At the DFT-HSE06 level, KAuS3 in C2/c shows a calculated minimum direct band gap of 2.990 eV.
At the DFT-r2SCAN level, RuSn2 in I4/mcm (-0.8% biaxial strain in the (100) plane) shows a minimum optical phonon frequency ω_min at the Γ point (imaginary modes negative) of 74.64 1/cm.
At the r2SCAN+U+rVV10 level, monoclinic FeF6 in No. 15 shows an energy above the ground-state hull of 59 meV atom⁻¹ and a mass per unit volume of 2.97 g cm⁻³.
According to DFT-r2SCAN, tetragonal La5PtSe4 in No. 139 has an electrical resistivity along the a axis at room temperature of 57 μΩ cm and a ρ (I ∥ c) at room temperature of 97 μΩ cm.
According to r2SCAN, from the optical spectrum, MgSc5Ti13N20 in P1 (wavelength: 633, thickness: 10) has a conduction-electron plasma energy of 3.03 eV.
At the DFT-r2SCAN level, a tetragonal Cu4CdZnSn2S8(102) slab in No. 111 (top layer a half layer of S, then Cu2CdSnS4) shows a workfunction of 5.46 eV.
At the DFT-r2SCAN level, a monoclinic Sc5O6(001) slab in No. 12 shows a workfunction of 3.25 eV.
At the DFT-PBEsol level, tetragonal KMg4Sb3 in No. 123 shows a formation energy from the elements of -0.45 eV/atom.
At the DFT-r2SCAN level, Ba2Au7Ga2 in C2/m shows an interband imaginary permittivity ε″ at 3 eV of 10 and an interband imaginary permittivity ε″ at 5 eV of 4.8.
At the r2SCAN+rVV10 level, C6H6CuIN2O in P21/c shows a mean Bader atomic volume of copper of 14.1 Å^3, a mean Bader atomic volume of carbon of 9.8 Å^3, a mean Bader atomic volume of oxygen of 19.2 Å^3, a mean Bader atomic volume of nitrogen of 15.9 Å^3, a mean Bader atomic volume of hydrogen of 5.3 Å^3 and a mean Bader atomic volume of iodine of 42.2 Å^3.
At the DFT-r2SCAN level, Ca2Ni2Ag in Immm shows a NN Ni–Ni separation of 2.34 angstrom, a Ni–Ag nearest-neighbor distance of 2.62 angstrom and a Ca–Ni nearest-neighbor distance of 2.94 angstrom.
At the DFT-PBEsol level, C15 HfFe2 in Fd-3m shows a current-weighted MFP at room temperature of 6.0 nm and a spin polarisation of the current towards the majority spin of 11 %.
According to DFT-r2SCAN, cubic CoNiCuGe in No. 216 has a reflectivity at 450 nm of 41 %, a reflectivity at 550 nm of 54 %, a reflectivity at 633 nm of 55 % and a reflectivity at 650 nm of 57 %.
At the a Pourbaix diagram (r2SCAN, with tabulated energies of ions and oxides) level, ferroelectric orthorhombic ZrO2 (pH: 7) shows a Pourbaix decomposition energy at pH 7 and 1.23 V of 0.00 eV/atom, a fraction of atoms, not counting oxygen and hydrogen, that pass into solution or the gas phase at pH 7 and a potential of 1.23 V of 0.00 % and a volume of O-bearing solid corrosion products normalized to the volume of material consumed (pH 7, 1.23 V) of 0.0.
According to DFT-r2SCAN, the (100) surface of V2W2Mo3 in C2/m (ending in V over Mo) has a workfunction of 3.87 eV.
At the DFT (LDA) level, monoclinic Zn2SnTe2Se2 in No. 3 shows an average volume per atom of 26.8 Å³/atom.
According to r2SCAN with spin–orbit coupling, negative charge carriers (e⁻) in triclinic SrGe2O5 in No. 2 has a maximum PF/τ at room temperature of 2.4 ×10¹⁰ W/(m K² s), a maximum PF/τ at 600 K of 6.7 ×10¹⁰ W/(m K² s) and a maximum PF/τ at 900 K of 12 ×10¹⁰ W/(m K² s).
According to DFT-r2SCAN, hexagonal Y3AuIn5 in No. 189 has a minimum optical phonon frequency ω_min at the Γ point (imaginary modes negative) of 59.69 1/cm.
At the r2SCAN+rVV10 level, monoclinic Ca2ScZrBi4 in No. 10 shows a Drude plasma frequency of 2.92 eV, an rms band velocity at the Fermi level of 6.09 ×10⁵ m/s, a ρ0λ product of 37.3 ×10⁻¹⁶ Ω m², a minimum plasma energy ħω_p of 2.23 eV, a largest principal plasma frequency of 3.23 eV and a product of resistivity and electron mean free path along the most favourable axis of 29.3 ×10⁻¹⁶ Ω m².
At the r2SCAN+rVV10 level, C6H8CdCl2N2 in P21/m shows an incompressibility of 17 GPa.
According to DFT-r2SCAN, Y3ScZn in Cmcm has a shear modulus G of 29.7 GPa, a Young's modulus E of 74.3 GPa, a Poisson's ratio of 0.25, a mass per unit volume of 4.61 g cm⁻³, an incompressibility K of 49.5 GPa and an AU of 0.37.
At the DFT-r2SCAN level, hexagonal YTc2 in No. 194 shows a stiffness coefficient c11 of 189 GPa, a stiffness coefficient c12 of 188 GPa, a stiffness coefficient c13 of 145 GPa, a stiffness coefficient c33 of 235 GPa and a stiffness coefficient c44 of 5.0 GPa.
According to DFT-r2SCAN, rhombohedral Gd3BiO6 in No. 148 has a mass per unit volume of 8.32 g cm⁻³, an E_compound − E_competing phases of 68 meV atom⁻¹ and a crystal binding energy relative to isolated atoms of 6.20 eV/atom.
At the DFT-HSE06 level, Ca4MgS5 in Immm shows a calculated electronic band gap of 3.53 eV.
At the DFT-r2SCAN level, monoclinic Pd4Cu3Ag2 in No. 12 shows a reflectivity at 450 nm of 53 %, a reflectivity at 550 nm of 59 %, a reflectivity at 633 nm of 62 % and a reflectivity at 650 nm of 63 %.
According to DFT-r2SCAN, trigonal BaGaGeH in No. 156 has a maximum polar-mode LO frequency ωLO of 1286 1/cm.
According to MACE-MPA-0 (machine-learned potential), SmSnO in P4/nmm has an average volume per atom of 22.0 Å³/atom.
At the DFT-r2SCAN level, tetragonal YAgSn2 in No. 123 shows a 400–700 nm absorption cross section per volume of a sphere in water in the small-particle limit of 15 μm²/μm³ and a 700–1350 nm absorption cross section per volume of a sphere in water in the small-particle limit of 4.2 μm²/μm³.
At the DFT-r2SCAN level, tetragonal MnAg3Au4 in No. 139 shows an interband imaginary permittivity ε″ at 3 eV of 7.8 and an interband imaginary permittivity ε″ at 5 eV of 4.7.
At the r2SCAN+D3(BJ) level, stibnite Sb2S3 in No. 62 shows a reciprocal of the direction-averaged inverse hole effective mass of 0.640 m_e.
According to DFT-HSE06, monoclinic ScInCrCl6 in No. 5 has a calculated electronic band gap of 3.03 eV.
According to DFT-r2SCAN, hexagonal Ca4OCl6 in No. 186 (remark: signs depend on the cell's orientation) has a d15 of 3.2 pC/N, a d31 of 1.0 pC/N and a d33 of -2.5 pC/N.